1. Li5Sb in R32: revPBE computed Eg 0.00 eV
2. Fr2LiIr(CN)6 in Fm-3m, #225: r2SCAN+rVV10 computed Eg 5.64 eV
3. CsBiSiS4 in P21/c: DD-RSH-CAM with spin-orbit coupling computed Eg 3.25 eV
4. CdZn3S4 in Cm, #8: WC computed Eg 1.87 eV [measured: Cd0.25Zn0.75S (alloy, P63mc): band gap = 3.2 eV (film, optical absorption)]
5. CaWO4 in I41/amd: r2SCAN meta-GGA computed Eg 4.78 eV
6. SnGe in P63/mmc: SCAN computed Eg 0.00 eV
7. B3 ZnO, -1% (001) biaxial strain: DFT (PBE) computed Eg 0.70 eV [measured: unstrained ZnO (zinc blende, F-43m): band gap = 3.27 eV]
8. RuMo in P-3m1, #164: r2SCAN meta-GGA computed Eg 0.00 eV [measured: Mo0.5Ru0.5 (alloy): band gap = 0 eV (a metal, no gap)]
9. TaNbO4Cl2 in Pm, #6: HSE06+D3 computed Eg 3.33 eV
10. LuAl3 in Pm-3m, #221, fixed ScAl3 cell: DFT (PBEsol) computed Eg 0.00 eV [measured: unstrained LuAl3 (Pm-3m): band gap = 0 eV (a metal, no gap)]
11. TlBa2TaO6 in Fm-3m, #225: DD-r2SCANH with spin-orbit coupling computed Eg 4.55 eV
12. Hf2TiN3 in P-3m1, #164: DFT (PBE) computed Eg 0.00 eV
13. monoclinic Tm2O3: HSE06 hybrid DFT (remark: 4f levels left out) computed Eg 5.78 eV [measured: Tm2O3 (Ia-3): band gap = 5.4 eV (optical edge)]
14. LaSbO2I2 in Cm, #8: HSE06 hybrid DFT computed Eg 3.25 eV
15. Ca2CrSbO6 in P-31c, #163: r2SCAN+U computed Eg 2.88 eV
16. O3-NaCoO2 in R-3m, #166, start: r²SCAN: GW (G0W0@r2SCAN) computed Eg 2.82 eV